Formula  Space group  System  Functional  Volume [Å³ per atom]  measured
K2SnF6  P-31m  -  PET-MAD-S 1.6 (machine-learned potential)  18  -
NaLu2NbO6  R3  -  BLYP  14  -
BaCu2Si  P6_3/mmc  -  DFT (r2SCAN)  21  -
Cs2AgBiCl6 double perovskite  Fm-3m  -2.4% biaxial strain parallel to (001)  r2SCAN+D3(BJ)-ATM  30  unstrained Cs2AgBiCl6 (Fm-3m): volume 31.43 Å³/atom (293 K, diffraction)
TaMnSe5  P21/m  spins alternating (010) planes  rVV10  22  -
PbSnS2  R-3m  -  r2SCAN+rVV10  25  -
Si10GeC  Cm  -  PET-OMat-S (machine-learned potential)  19  -
Cr7Ge  Pmma  -  DFT (r2SCAN)  13  -
Ru2RhCo4Ni  P4/mmm  -  MACE-MPA-0 (machine-learned potential)  12  -
Pu2Hf2O5S2  I4/mmm  -  DFT (r2SCAN)  17  -
NaUO4  R-3m  +2.4% biaxial strain parallel to (0001)  rVV10+SOC  14  unstrained NaUO4 (R-3m): volume 13.28 Å³/atom (diffraction)
ordered GaAs0.25P0.25Sb0.5  I-4  under uniaxial strain of +0.5% in the [100] direction  PET-OMAD-S (machine-learned potential)  25  -
Bi3ScO6  R-3  -  DFT (r2SCAN)  16  -
CrPS4  P-1  -  r2SCAN+rVV10  22  CrPS4 (C2): volume 20.16 Å³/atom (diffraction)
Nb5Si4  P6_3/mcm  -  DFT (r2SCAN)  16  -
Zr2W2N3  C2/m  under uniaxial strain of +0.8% in the [100] direction  DFT (PBEsol)  12  -
La3O4Br  Cmcm  -  DFT (r2SCAN)  21  -
Ti5V3O16  P1  -  DFT (PBEsol)  10  -
Y3PdSi2  Pnma  -  DFT (r2SCAN)  23  -
Li2MgGa  Fm-3m  -  hybrid DFT (HSE06)  17  -
Cu19Ge16  P1  -  DFT (r2SCAN)  15  -
MgBe2SeS2  Cc  -  SG4  17  -
Mo4N3  Imm2  -  DFT (r2SCAN)  11  -
KSn  I4_1/acd  -  DFT (r2SCAN)  38  volume 37.93 Å³/atom (295 K, diffraction)
TiCoRuAl  F-43m  -  DFT (r2SCAN)  13  -
ordered Hg0.125Zn0.875S  P3m1  -  PET-MAD-S 1.6 (machine-learned potential)  20  -
Sr4Ga10Sn13  I-43m  -  DFT (PBEsol)  28  -
MgGa4Al  C2/m  -  DFT (r2SCAN)  18  -
CdGa4P4Te  R3m  -  r2SCAN+D3(BJ)-ATM  22  -
SrNi3O6  C2/m  -  r2SCAN+U  12  -
Cs3RbS2  P-4m2  -  PET-MAD-S 1.6 (machine-learned potential)  44  -
BaSrMg4  F-43m  -  DFT-LDA  30  -